formula & symmetry & case & functional & remark & result & experimental value \\
\hline
Tl$_4$HClBr$_2$ & P2/m, monoclinic & - & r²SCAN & doubtful & electron effective mass 0.29 m_e & - \\
Sn2O(SO4) & P-421c & interstitial O & r²SCAN with HSE06 band edges & - & transition level above valence band (0/-2) 2.37 eV; transition level below conduction band (0/-2) 2.23 eV & - \\
BaAl$_3$ & Pmma, orthorhombic & - & r²SCAN & - & absorption of a small sphere in water (400 to 700 nm) 11 μm²/μm³; absorption of a small sphere in water (700 to 1350 nm) 4.4 μm²/μm³ & - \\
BiCo$_2$BP$_2$O$_{10}$ & P2$_1$/m, monoclinic & - & r²SCAN+U & - & formation energy -2.16 eV/atom & - \\
cubic CeO$_2$(1 1 0) slab & - & CeO$_2$-terminated, with CeO$_2$ beneath, from the bulk band edges & HSE & - & surface ionization energy 6.07 eV & CeO2 (Fm-3m): surface ionisation energy = 7.6 eV (film, (100) face, photoelectron spectroscopy) \\
PdO$_2$ & P$\bar{3}$m1, trigonal & - & vdW-DF3-opt1 & - & elastic constant C13 34.18 GPa; elastic constant C33 48.79 GPa; elastic constant C44 22.36 GPa; Poisson's ratio (Hill average) 0.240 & - \\
Y$_3$Rh$_4$Sn & R$\bar{3}$m, rhombohedral & recoil-free γ-ray resonance absorption by tin-119 & r²SCAN & - & isomer shift against CaSnO3 or SnO2 (Sn) 1.50 mm/s; quadrupole splitting (Sn) 0.08 mm/s; field gradient Vzz (Sn) -0.93 ×10²¹ V/m²; field gradient's asymmetry (Sn) 0.00 & - \\
ordered HfGe$_{0.25}$Sn$_{0.75}$ & P$\bar{4}$3m, cubic & at the lattice parameters of Pb$_4$GeSn$_3$ & r²SCAN & - & lowest optical phonon at the zone centre (negative if imaginary) 43.26 cm⁻¹ & - \\
K2MnBAsO6 & P21 & - & r²SCAN+U & - & volume 15.1 Å³/atom & - \\
BaZr$_4$N$_6$ & Cmcm, orthorhombic & - & r²SCAN & - & field gradient Vzz (Ba) -13.1 ×10²¹ V/m²; field gradient's asymmetry (Ba) 0.42; quadrupole coupling size (Ba) 74.6 MHz; highest NQR line (Ba) 38.4 MHz & - \\
RbCr$_3$O$_8$ & C2/m, monoclinic & - & r²SCAN+U & - & elastic constant (C11) 50.3 GPa; elastic constant (C12) 25.1 GPa; elastic constant (C13) 8.0 GPa; elastic constant (C22) 132 GPa; elastic constant (C23) 26.9 GPa; elastic constant (C33) 45.4 GPa & - \\
monoclinic NdNbO$_4$ (110) covered by cubic LaZn (100) & - & - & r²SCAN+rVV10 & this method failed a lab check: work of separation & work of separation 1.46 J/m² & - \\